Compound; Symmetry; System; Theory; Remark; Result; measured
CuGaPd2; Fm-3m, no. 225; -; DFT-r2SCAN; -; min. optical phonon freq. at Γ (imag. as negative) 140.9 1/cm; -
C11H13BrO2Se; Cc; -; r2SCAN+rVV10; -; energy offset between the first and second valence bands 0.00 eV; -
Al2B2Be7O15Si; R3m, no. 160; temperature: 300, grain: 20; Boltzmann equation in PET-MAD, on a structure that the potential relaxed and DFT didn't; -; "MLIP-BTE ⟨κ_lat⟩ at 300 K 15.77 W/(m·K); lattice thermal conductivity (LTC) along the highest-LTC direction, MLFF-based BTE, 300 K 20.11 W/(m·K); lowest directional lattice thermal conductivity at 300 K from the Boltzmann transport equation with a machine-learning interatomic potential 7.09 W/(m·K); max/min LTC anisotropy at 300 K (MLIP-BTE) 2.84; isotropic average of κl at 300 K in the absence of isotopic disorder (MLFF-based Boltzmann transport calculation) 16.08 W/(m·K); mean relative phonon linewidth at 300 K (BTE, machine-learning potential) 0.90 %"; -
UGeO4; I41/amd; -; DFT-HSE06; -; volume per atom 14 Å³ per atom; UGeO4 (I41/a): volume = 12.09 Å³/atom (diffraction)
CuSnTi2; P4/mmm, no. 123; -; DFT-r2SCAN; -; "intraband plasma frequency 3.28 eV; square root of the mean-square Fermi velocity 4.94 ×10⁵ m/s; ρ0λ product 24.2 ×10⁻¹⁶ Ω m²; minimum plasma energy ħω_p 1.66 eV; maximum Drude plasma frequency 3.84 eV; electrical resistivity times electron mean free path (ρ·λ) for transport along the best axis 18.8 ×10⁻¹⁶ Ω m²"; -
GeS2Sn; Pmn21, no. 31; -; r2SCAN+rVV10; -; "elastic stiffness C44 25.2 GPa; elastic stiffness C55 39.0 GPa; elastic stiffness C66 26.8 GPa"; -
rhombohedral gadolinium oxyfluoride; -; -; DFT-r2SCAN; -; "G-modulus 65.0 GPa; Young's modulus of elasticity 169 GPa; Poisson ratio 0.30; density 7.70 g/cm^3; incompressibility K 140 GPa; universal elastic anisotropy index 0.36"; GdOF (phase not stated): density = 7.67 g/cm³
Cd4STe3; Pmn21, no. 31; -; r2SCAN+rVV10; -; "vibrational Helmholtz free energy at 50 K 20 meV/atom; vibrational Helmholtz free energy at 100 K 12 meV/atom; vibrational Helmholtz free energy at 200 K -18 meV/atom; vibrational Helmholtz free energy at 298 K -59 meV/atom; vibrational Helmholtz free energy at 600 K -229 meV/atom; vibrational Helmholtz free energy at 1000 K -514 meV/atom"; -
Br2P; P-1, no. 2; -; PBE0; -; theoretical band gap 3.7 eV; -
SrYCuSeS2; Cmcm; -; DFT-r2SCAN; -; volume per atom 23 Å³ per atom; -
BaGe2La2S8; Cc, no. 9; -; r2SCAN+rVV10; -; "electric field gradient (EFG) Vzz at barium nuclei 6.20 ×10²¹ V/m²; Ba-site field-gradient asymmetry parameter 0.83; absolute value of eQV_zz/h at the barium nucleus 35.4 MHz; highest Ba NQR frequency 19.6 MHz"; -
calcium hexaboride; Pm-3m, no. 221; positive charge carriers (holes); r2SCAN with spin–orbit coupling; The undoped crystal's own electrons and holes change the coefficient by 10 μV/K or more up to 10²⁰ per cm³ at 300 K, up to 10²⁰ at 600 K and up to 10²⁰ at 900 K, and the second set's often at heavier doping and lower temperature too. Those values hang on the overlap, and on giving electrons and holes the same relaxation time. r2SCAN can close a real gap. HSE06 gives these bands a gap of 0.37 eV; "Seebeck coefficient (1e+18 cm⁻³ doping, 600 K) 19 μV K⁻¹; Seebeck coefficient (1e+19 cm⁻³ doping, 600 K) 29 μV K⁻¹; Seebeck coefficient (1e+20 cm⁻³ doping, 600 K) 96 μV K⁻¹; Seebeck coefficient (1e+21 cm⁻³ doping, 600 K) 68 μV K⁻¹"; -
Pb5(PO4)3Cl; P63/m; -; DFT-HSE06; -; theoretical band gap 4.6 eV; -
BaMg3Zn; P63/mmc; -; DFT-r2SCAN; -; "Ba 5d contribution to N(EF) in states per eV per Ba atom 1.66; Zn 3d contribution to N(EF) in states per eV per Zn atom 0.005"; -
interface of Ge with Si0.75Ge0.15625Sn0.09375, coherently strained to (001)-oriented Ge; -; -; HSE06 with spin–orbit coupling; -; "valence-band edge of the first layer above that of the second layer 0.348 eV; theoretical bandgap of the first layer 0.716 eV"; -
antimony trisulfide; C2/m, no. 12; positive charge carriers (holes); r2SCAN with spin–orbit coupling; The undoped crystal's own electrons and holes change the coefficient by 10 μV/K or more up to 10¹⁸ per cm³ at 900 K, and the second set's often at heavier doping and lower temperature too. Those values hang on the gap, and on giving electrons and holes the same relaxation time. r2SCAN usually makes a gap too narrow. HSE06 gives these bands a gap of 1.69 eV; "peak thermoelectric power factor per relaxation time at 300 K 16 ×10¹⁰ W/(m K² s); peak thermoelectric power factor per relaxation time at 600 K 29 ×10¹⁰ W/(m K² s); peak thermoelectric power factor per relaxation time at 900 K 37 ×10¹⁰ W/(m K² s)"; -
BaMn2(P2O7)2; P-1; Ba 3d5/2 core level; r2SCAN+U; -; EB referred to the valence-band maximum (VBM) 777.83 eV; -
Mg2CdSe3; Cc; Li on Mg's site, site 4a at 0 0.08 0; r2SCAN+rVV10 with HSE06 band edges; -; "zero-phonon line (ZPL) for electron capture at q = 0 2.13 eV; structural relaxation energy after a defect of charge 0 captures an electron 0.64 eV; average phonon energy for electron capture in charge state 0 25 meV; Huang–Rhys factor S (lower bound, electron capture, q = 0) 25.6; classical barrier for electron capture by multiphonon emission at a center of charge 0 0.86 eV; free-to-bound emission peak (radiative electron capture, initial q = 0) 1.49 eV"; -
Hf2ZrTiO8; C2/m; neutral Hf vacancy, 36-atom cell; DFT-PBEsol; doubtful; net magnetic moment of the simulation cell (spin only) 3.942 Bohr magnetons; -
BaO8S2Sr; P-3m1, no. 164; -; PBE0; -; theoretical band gap 7.5 eV; -
CN5Ta5W; Pm, no. 6; neutral vacancy on the tantalum sublattice (site 5 of 5), simulation box of 24 atoms; DFT-r2SCAN; -; "average outward displacement of the defect's nearest neighbors 0.109 Å; maximum atomic displacement in the host lattice 0.158 Å"; -
(100)-oriented uranium dialuminide surface; Fd-3m, no. 227; a half-occupied layer of U termination above 2 Al; DFT-r2SCAN; -; azimuthally averaged tensile surface stress 1.0 N/m; -
Y2ScCu3Ga4; P-4m2; -; DFT-r2SCAN; -; "electric field gradient (EFG) Vzz at yttrium nuclei 4.69 ×10²¹ V/m²; Y-site field-gradient asymmetry parameter 0.72; electric field gradient (EFG) Vzz at scandium nuclei -0.71 ×10²¹ V/m²; Sc-site field-gradient asymmetry parameter 0.00; absolute value of eQV_zz/h at the scandium nucleus 3.77 MHz; highest Sc NQR frequency 0.808 MHz"; -
cadmium selenide; P42/mnm, no. 136; -; PBE0; -; theoretical band gap 2.1 eV; CdSe (hexagonal, point group 6mm): band gap = 1.75 eV (single crystal, 298 K, direct)